| crystal | space group | theory | result | experimental value |
|---|---|---|---|---|
| rhombohedral K$_4$ZnBi$_2$ | R-3m, #166 | DFT-HSE06 | computed minimum direct band gap 1.03 eV | - |
| rhombohedral CrCl3 | R-3 | r²SCANh | r2SCANh band gap 3.55 eV; difference between the direct and fundamental band gaps (r2SCANh) 0.06 eV | optical gap = 1.76 eV (single crystal, low-temperature absorbance) |
| Mg4Pt5ZnGe5 | Pnma | DFT-r2SCAN | ρ 9.92 g/cm3; energy above the convex hull of competing phases 26 meV per atom; cohesive energy 4.32 eV atom⁻¹; electronic density of states at the Fermi level N(E$_F$) 0.30 per eV per atom | - |
| Rb2Mn2O3(TeO3)2 | R3m | r²SCAN+U | ρ 4.89 g/cm3 | - |
| monoclinic LiHCl$_2$ | Cm, #8 | optB86b-vdW | V/N 19.4 Å³ per atom | - |
| tetragonal InGaN$_2$ | P-4m2, #115 | DFT-PBEsol | lowest zone-centre optic mode frequency (negative when imaginary) 146.1 cm⁻¹; average κ$_L$ at 300 K 93.94 W m⁻¹ K⁻¹; lattice thermal conductivity κ$_⊥$ (normal to c) at 300 K 102.9 W m⁻¹ K⁻¹; c-axis lattice thermal conductivity at 300 K 76.06 W m⁻¹ K⁻¹; mean phonon thermal conductivity κ$_{ph}$ at 300 K, excluding phonon-isotope scattering 100.8 W m⁻¹ K⁻¹ | - |
| trigonal BaCa$_2$Bi$_2$ | P-3m1, #164 | DFT-HSE06 | computed minimum direct band gap 1.73 eV | - |
| monoclinic SrHgF$_4$ | C2/c, #15 | DFT-r2SCAN | net magnetic moment μ 0.00 μB per atom | - |